Calculated properties

1. LaCu6Si2 (Cmcm), spin-paired calculation: r²SCAN formation energy per atom -0.23 eV/atom
2. rutile SnO2 (P42/mnm), -1% biaxial strain in the (001) plane: GGA-PBEsol (remark: doubtful) calculated Eg 1.01 eV [experiment: unstrained SnO2 (rutile, P42/mnm): band gap 3.5 eV]
3. TiRu (Pm-3m), using the ZrRu cell parameters: GGA-PBE density of states N(E) averaged over approximately EF ± 0.2 eV 0.291 states/eV per atom, average Fermi velocity 5.055 10⁵ m/s
4. CaZn2Sb2 (10-11) surface (P-3m1), 10.4 Å thick layer: GGA-PBE calculated min. direct gap 0.731 eV [experiment: bulk CaZn2Sb2 (P-3m1): band gap 0.26 eV (polycrystal, thermal gap from the Seebeck maximum)]
5. Cs2CuInBr6 (I4/mmm): HSEsol calculated minimum direct energy gap 1.71 eV, ρ 4.88 g/cm3, formation energy with respect to competing phases 40 meV/atom
6. YAP (YAlO3), temperature: 300: r²SCAN r2SCAN-BTE phonon thermal conductivity at 300 K, maximised over all directions 12.56 W/mK, average lattice thermal conductivity κL at 300 K without isotope scattering (Boltzmann transport equation, r2SCAN) 11.43 W/mK, four-phonon scattering fraction for heat-carrying modes at 300 K from the Boltzmann transport equation with r2SCAN 3 %, r2SCAN BTE mean free path Λ50 at 50% thermal conductivity accumulation at 300 K 92.4 nm
7. AuAlO2 (I-4m2): vdW-DF-cx net magnetic moment μ 0.00 μB per atom
8. orthorhombic CsAgCl2: r²SCAN r2SCAN-calculated ε_inf 3.18
9. NiGa2 (P-3m1): GGA-PBE (remark: doubtful) average Fermi velocity 6.124 10⁵ m/s
10. NaO3Br (R3m): r²SCAN (remark: doubtful) average nearest-neighbor distance 1.818 Å
11. MgGa3N3 (P3m1): a calculation of effective masses (r2SCAN on HSE06's structure, without spin-orbit coupling) averaged hole mass from the r2SCAN meta-GGA 0.55 m_0, electron density-of-states effective mass 0.19 m_0, minimum directional electron effective mass 0.15 m_0, electron effective mass in the heaviest direction 0.23 m_0, vertical energy gap from the conduction band edge to the next band up 2.05 eV, density of states effective mass of holes mdh 2.02 m_0
12. TlNbO4 (I41md): r2SCAN+rVV10 shear modulus 41 GPa, elastic modulus (E) 114 GPa
13. Re3B (Pnma): r²SCAN V/N 12.4 A^3/atom [experiment: Re3B (Cmcm): volume 12.21 Å³/atom (diffraction)]
14. α-WC (11-20) surface: r2SCAN+rVV10 vacuum work function 4.78 eV [experiment: WC (P-6m2): work function 4.3 eV]
15. RaHfS3 (I4/mcm), gap: HSE06, wavelength: 589, thickness: 500: r2SCAN+rVV10 with independent particles and HSE06's gap variation of the optical absorption onset with polarisation 0.04 eV, linear absorption coefficient at a wavelength of 589 nm 3.18 per μm, theoretical maximum solar cell efficiency for a film 500 nm thick 20.3 %, IPA optical dielectric constant 7.41
16. KSbTe2 (R-3m): DD-r2SCANH with spin-orbit coupling calculated Eg 1.13 eV